## rhombohedral WSc6O12 [R-3], at a pressure of 4.5 GPa
DFT-r2SCAN results
hole mass (harmonic mean over directions): 1.195 m_e

## monoclinic KSb [P21/c]
revTPSS results
hole mass (harmonic mean over directions): 1.505 m_e

## alpha-SnSe [Pnma], +3.6% shear strain between [100] and [010]
LDA (VWN) results
hole mass (harmonic mean over directions): 0.297 m_e
lab value: unstrained SnSe (orthorhombic Pnma (layered, black-phosphorus-like)): hole mass = 0.2 m_e (Shubnikov-de Haas oscillations)

## monoclinic Al4GaBP6 [Cm]
DFT-PBEsol results
hole mass (harmonic mean over directions): 0.378 m_e

## K4Sn2Ge2As2SbP [Cm], 1 + 1 superlattice
DFT-PBEsol results
remark: doubtful: the gap is so narrow that the bands may be inverted
hole mass (harmonic mean over directions): 0.242 m_e

## monoclinic ordered TlBr0.8I0.2 [C2/m]
DFT-HSE06 results
remark: doubtful
hole mass (harmonic mean over directions): 0.408 m_e

## orthorhombic AuNCO [Cmcm]
optB86b-vdW+U results
remark: doubtful
hole mass (harmonic mean over directions): 0.490 m_e

## monoclinic C5FeO5 [C2/c], at a pressure of 4 GPa
r2SCAN+D3(BJ) results
remark: doubtful
hole mass (harmonic mean over directions): 5.240 m_e

## tetragonal ordered CsTa0.25Nb0.75N2 [P-4]
DFT (LDA) results
hole mass (harmonic mean over directions): 0.599 m_e

## rhombohedral ZrLa2MgO6 [R-3], under biaxial strain of +1.5% in the (0001) plane, other dimensions fixed
GAM results
hole mass (harmonic mean over directions): 1.205 m_e
energy relative to the unstrained cell: 5.174 meV/atom
mean in-plane stress, positive in tension: 4.939 GPa

## monoclinic IrSnVS6 [Cm]
r2SCAN+D3(BJ) results
remark: doubtful: the gap is so narrow that the bands may be inverted
hole mass (harmonic mean over directions): 0.525 m_e

## RbBa2TlI6 [R3]
DFT-PBEsol results
remark: doubtful
hole mass (harmonic mean over directions): 4.173 m_e